Na6LiSc14As7S14 (space group R-3, No. 148) was studied in r²SCAN+rVV10, where its theoretical band gap equals 0.38 eV. Conduction-band electrons in Ba2MgSbAs (space group Cmc2_1, No. 36) was studied in r²SCAN+SOC, where its highest power factor over relaxation time (300 K) equals 5.0 ×10¹⁰ W/(m K² s) and its highest power factor over relaxation time (900 K) equals 27 ×10¹⁰ W/(m K² s). Within r²SCAN+U and HSE06, manganese selenite (MnSeO3) (space group P2_1/c, No. 14) is found to have an electronic permittivity of 3.18, an ionic permittivity of 5.35, a refractive index of 1.78, a birefringence of 0.058, a reflectance below the gap of 0.079 and an electronic polarisability of 7.53 Å³ per formula unit. Within r2SCAN, Pd8As2P (space group C2/m, No. 12) is found to have an electrons per atom (filled shells, P 3p) of 3.5 and a band centre from the Fermi level (filled shells, P 3p) of -5.30 eV. MnNi6 (space group R-3m, No. 166) was studied in MACE-MPA-0 (machine-learned potential) (remark: without LO-TO splitting), where its top optical phonon equals 278 cm⁻¹. Within revPBE+D3, B2 ScPt is found to have a volume of 17.0 Å³ per atom. As measured, it has a volume of 17.48 Å³/atom (diffraction). Within r2SCAN, AgPtPS2 (space group Cmc2_1, No. 36) is found to have an elastic constant (C11) of 164 GPa, an elastic constant (C12) of 91.6 GPa, an elastic constant (C13) of 55.7 GPa, an elastic constant (C22) of 165 GPa, an elastic constant (C23) of 71.4 GPa and an elastic constant (C33) of 227 GPa. Within r2SCAN, Ca3MgAu4 (space group P4/mmm, No. 123) is found to have a shear modulus of 23.0 GPa, a Young's modulus of 61.4 GPa, a Poisson ratio of 0.33, a density of 8.80 g/cm³, a hydrostatic bulk modulus of 61.8 GPa and a universal anisotropy index of 0.19.